First-principles data

Formula & Symmetry & System & Method & Remark & Result & measured \\
\hline
Ni2ScB2 & I4/mmm & - & r2SCAN & - & site moments (Ni) 0.12 μB & - \\
PdRhSr6 & C2/m & - & r²SCAN+rVV10 & - & interband ε2 (0.5 eV) 53; interband ε2 (0.75 eV) 43; interband ε2 (1 eV) 27; interband ε2 (1.25 eV) 19; interband ε2 (1.5 eV) 14; interband ε2 (2 eV) 8.6 & - \\
TaPdBa2O6 & Fm-3m & - & r2SCAN & - & volume 13.8 Å³/atom & - \\
Zn4RbAs3 & P4/mmm & - & HSE06 & - & theoretical least direct gap 0.69 eV; theoretical band gap with spin-orbit coupling 0.59 eV; theoretical least direct gap with spin-orbit coupling 0.59 eV & band gap = 0.58 eV (polycrystal, Arrhenius fit of intrinsic resistivity above 595 K) \\
Ir3MnCa2Ge4 & P-4m2 & neutral Ir-site vacancy, 2g (0, 0.5, 0.63), iridium-rich growth & r2SCAN & - & unrelaxed formation energy 1.52 eV; change of net moment 0.0 μB & - \\
La3YS4 & C2/m & - & r2SCAN & - & colour CIELAB (L*) 69; colour CIELAB (a*) 19; colour CIELAB (b*) 22; colour CIELAB (C*) 29 & - \\
CrIn2ScO6 & R3 & - & r²SCAN+U shifted to the HSE06 gap & - & onset of direct absorption at 1 per μm 4.34 eV; theoretical onset above band gap 0.75 eV; onset of direct absorption at 10 per μm 4.92 eV; direct absorption at 589 nm 0.00 per μm; efficiency of an ideal solar cell 0.5 μm thick by direct absorption 0.0 % & - \\
amorphous Si58La25Al17 oxynitride with 45% N & - & - & r²SCAN+rVV10 & a learned potential made the glass; this method failed its lab check; its conductivities tend to be low & Allen-Feldman thermal conductivity (100 K) 0.356 W/(m K); Allen-Feldman thermal conductivity (150 K) 0.526 W/(m K); Allen-Feldman thermal conductivity (200 K) 0.653 W/(m K); Allen-Feldman thermal conductivity (250 K) 0.746 W/(m K); Allen-Feldman thermal conductivity (400 K) 0.908 W/(m K); Allen-Feldman thermal conductivity (500 K) 0.964 W/(m K) & - \\
Fe2BaSe3 & Pnma & - & HSEsol & - & theoretical least direct gap 1.98 eV & band gap = 0.25 eV (single crystal, 300 K, optical conductivity onset from reflectivity) \\
AlGa4Co & I4/mcm & - & r2SCAN & - & shear modulus 42.6 GPa; Young's modulus 112 GPa; Poisson ratio 0.32; density 6.58 g/cm³; hydrostatic bulk modulus 98.8 GPa; universal anisotropy index 0.70 & - \\
Zr3GeN & Cmcm & - & r2SCAN & - & mean Bader charge (Zr) 1.29 e; mean Bader charge (Ge) -1.92 e; mean Bader charge (N) -1.95 e & - \\
tungsten telluride & P-6m2 & hole carriers & r²SCAN+SOC & The undoped crystal's own electrons and holes change the coefficient by 10 μV/K or more up to 10¹⁹ per cm³ at 900 K, and the second set's often at heavier doping and lower temperature too. Those values hang on the gap, and on giving electrons and holes the same relaxation time. r2SCAN usually makes a gap too narrow & Seebeck coefficient at 300 K (doping 1e+18 per cm³) 446 μV/K; Seebeck coefficient at 300 K (doping 1e+19 per cm³) 257 μV/K; Seebeck coefficient at 300 K (doping 1e+20 per cm³) 110 μV/K; Seebeck coefficient at 300 K (doping 1e+21 per cm³) 31 μV/K & - \\